Calculated properties

Crystal; Symmetry; System; Theory; Remark; Computed band gap E_g [eV]; experiment
Ir1 Sb1 Zr1; F-43m; (001) in-plane biaxial strain of -1.2%; HSE06; -; 2.06; unstrained Ir1 Sb1 Zr1 (F-43m): optical gap = 1.9 eV (diffuse reflectance)
L12 ScPd3; Pm-3m; -; r2SCAN; -; 0.00; -
Ga1 In1 N4 Sc2; Cmmm; -; M06; -; 2.05; -
Hf1 Ir2 Mn1; Fm-3m; -; OFR2; -; 0.00; -
Ag1 S1 Se1 Tl1; I212121; -; HSE06; -; 0.21; -
Cd1 Ge1 K2 S1 Se3; Cmc21; -; HSE06; -; 3.00; -
Al3 Ge2 Si1 Sr3 Zn6; C2; -; r2SCAN-L; -; 0.00; -
BeSO4·4H2O; I-4c2; -; r2SCAN+rVV10; -; 6.07; -
Cr1 F5 Rb2; Pnma; -; HSE06; -; 5.79; -
Bi4O4TeS; P2/m; -; HSE06; without spin-orbit coupling; 0.23; -
Hf2 P2 Se1 Te1; Imm2; -; MS2; -; 0.00; -
Ag1 La1 O2; R-3m; -; HSE06; -; 4.21; -
pyrophanite (MnTiO3); -; -; GW (G0W0@r2SCAN); -; 3.33; -
C12H9CdCl2N3; P-1; -; HSE06; -; 3.43; -
Cs3 Na1 Te4; Immm; -; B1WC; -; 1.19; -
Ge1 Hg2 S4 Si1; I-42m; -; r2SCAN+rVV10; -; 0.00; -